Formula, Space group, measured, Theory, Remark, Result
Ga2TeSe2, #9, -, "r2SCAN, harmonic, at constant volume", -, r2SCAN harmonic phonon heat capacity at 298 K 118.5 J/(mol K)
LaNiPO, P4/nmm, -, DFT (r2SCAN), -, formation energy relative to the convex hull 0.0 meV/atom; cohesive energy Ec 5.83 eV per atom; density of states at the Fermi level 0.33 per eV per atom; γ_band 3.12 mJ/(mol K²); ρ_calc 6.13 g/cm3
a-(ZrO2)0.895(Ta2O5)0.105, -, -, r2SCAN+rVV10, a learned potential made the glass, vibrational entropy at 300 K 2.27 k_B per atom; zero point energy EZP 69.2 meV/atom
Lu3NbN4, #65, -, PBEsol+DMFT, -, Sommerfeld coefficient γ 4.648 mJ/(mol K²)
GeTaO4, #42, -, "PET-MAD, harmonic, at constant volume, on a structure that the potential relaxed and DFT didn't", -, harmonic phonon heat capacity at 298 K calculated with a machine-learned potential 111.6 J/(mol K)
NbWMo, #42, -, DFT (r2SCAN), -, formation energy relative to the convex hull 48 meV/atom; cohesive energy Ec 6.74 eV per atom; density of states at the Fermi level 0.48 per eV per atom; γ_band 3.39 mJ/(mol K²); ρ_calc 12.57 g/cm3; DFT+SOC formation energy -0.053 eV per atom
Au3ScO6, P-1, -, DFT (r2SCAN), -, Cv(50 K) 41 J/(mol K); Cv(100 K) 92 J/(mol K); Cv(200 K) 152 J/(mol K); Cv(298 K) 189 J/(mol K); Cv(600 K) 230 J/(mol K); Cv(1000 K) 242 J/(mol K)
La2Rh3AuGe4, #115, -, DFT (r2SCAN), -, formation energy relative to the convex hull 57 meV/atom; cohesive energy Ec 5.15 eV per atom; density of states at the Fermi level 0.60 per eV per atom; γ_band 14.0 mJ/(mol K²); ρ_calc 9.29 g/cm3; DFT+SOC formation energy -0.845 eV per atom
TaVS2Se2, #160, -, PBEsol+DMFT, -, Sommerfeld coefficient γ 21.972 mJ/(mol K²)
Al3C, #166, -, DFT (r2SCAN), -, formation energy relative to the convex hull 119 meV/atom; cohesive energy Ec 4.61 eV per atom; density of states at the Fermi level 0.25 per eV per atom; γ_band 2.32 mJ/(mol K²); ρ_calc 2.89 g/cm3
galaxite (MnAl2O4), -, "standard entropy = 118.7 J/(mol K) (298.15 K, relaxation calorimetry)", r2SCAN+U, -, vibrational entropy S_vib at T = 50 K 2.1 J/(mol K); vibrational entropy S_vib at T = 100 K 14.0 J/(mol K); vibrational entropy S_vib at T = 200 K 52.5 J/(mol K); vibrational entropy S_vib at T = 298 K 93.8 J/(mol K); vibrational entropy S_vib at T = 600 K 193.2 J/(mol K); vibrational entropy S_vib at T = 1000 K 276.5 J/(mol K)
Y2Ru12Si7, #174, -, DFT (r2SCAN), -, formation energy relative to the convex hull 40 meV/atom; cohesive energy Ec 6.16 eV per atom; density of states at the Fermi level 0.90 per eV per atom; γ_band 44.5 mJ/(mol K²); ρ_calc 8.53 g/cm3
Sc3Te3Se, I4132, -, r2SCAN+rVV10, -, formation energy relative to the convex hull 37 meV/atom; cohesive energy Ec 4.81 eV per atom; density of states at the Fermi level 0.47 per eV per atom; γ_band 7.77 mJ/(mol K²); ρ_calc 5.38 g/cm3; DFT+SOC formation energy -1.542 eV per atom
ScAg2Zn9, #166, -, DFT (r2SCAN), -, formation energy relative to the convex hull 25 meV/atom; cohesive energy Ec 2.07 eV per atom; density of states at the Fermi level 0.22 per eV per atom; γ_band 6.1 mJ/(mol K²); ρ_calc 7.69 g/cm3
CaNi2Al4, #62, -, DFT (r2SCAN), -, formation energy relative to the convex hull 122 meV/atom; cohesive energy Ec 4.10 eV per atom; density of states at the Fermi level 0.37 per eV per atom; γ_band 6.09 mJ/(mol K²); ρ_calc 3.98 g/cm3
YPd14Au, P4/mmm, -, DFT (r2SCAN), -, formation energy relative to the convex hull 13 meV/atom; cohesive energy Ec 4.29 eV per atom; density of states at the Fermi level 1.31 per eV per atom; γ_band 49.3 mJ/(mol K²); ρ_calc 11.8 g/cm3; DFT+SOC formation energy -0.232 eV per atom
Sr4Ir6O19, #197, -, DFT (r2SCAN), -, vibrational entropy S_vib at T = 50 K 55 J/(mol K); vibrational entropy S_vib at T = 100 K 177 J/(mol K); vibrational entropy S_vib at T = 200 K 418 J/(mol K); vibrational entropy S_vib at T = 298 K 621 J/(mol K); vibrational entropy S_vib at T = 600 K 1056 J/(mol K); vibrational entropy S_vib at T = 1000 K 1409 J/(mol K)
ordered Co2Si0.5Ge0.5, #26, -, PBEsol+DMFT, -, Sommerfeld coefficient γ 15.504 mJ/(mol K²)
β-TeO3, -, -, DFT (r2SCAN), -, lowest optical-branch frequency at the BZ center (negative for an imaginary mode) 228.7 1/cm; mean coefficient of linear thermal expansion at T = 300 K 7.331 ppm/°C; α⊥c(300 K) 8.708 ppm/°C; c-axis coefficient of thermal expansion (CTE) at 300 K 4.577 ppm/°C; mode-averaged Grüneisen parameter at T = 300 K 0.912; heat capacity at 300 K under constant pressure 70.96 J/(mol K)
Ni6Cu2Zn, #69, -, PBEsol+DMFT, -, Sommerfeld coefficient γ 68.031 mJ/(mol K²)
OsPS, #14, -, DFT (r2SCAN), -, Cv(50 K) 6.6 J/(mol K); Cv(100 K) 23.7 J/(mol K); Cv(200 K) 50.1 J/(mol K); Cv(298 K) 61.5 J/(mol K); Cv(600 K) 71.1 J/(mol K); Cv(1000 K) 73.5 J/(mol K)
Ni3P, #63, "Ni3P (I-4): Sommerfeld coefficient = 5.76 mJ/(mol K²) (single crystal), density = 7.9 g/cm³ (pycnometry)", DFT (r2SCAN), -, formation energy relative to the convex hull 7 meV/atom; cohesive energy Ec 4.77 eV per atom; density of states at the Fermi level 0.39 per eV per atom; γ_band 3.68 mJ/(mol K²); ρ_calc 8.01 g/cm3
CaPdSn2, #11, -, DFT (r2SCAN), -, formation energy relative to the convex hull 40 meV/atom; cohesive energy Ec 3.82 eV per atom; density of states at the Fermi level 0.39 per eV per atom; γ_band 3.68 mJ/(mol K²); ρ_calc 6.46 g/cm3; DFT+SOC formation energy -0.643 eV per atom
Sc2MgO, #166, -, DFT (r2SCAN), -, formation energy relative to the convex hull 60 meV/atom; cohesive energy Ec 4.73 eV per atom; density of states at the Fermi level 0.63 per eV per atom; γ_band 6.00 mJ/(mol K²); ρ_calc 3.13 g/cm3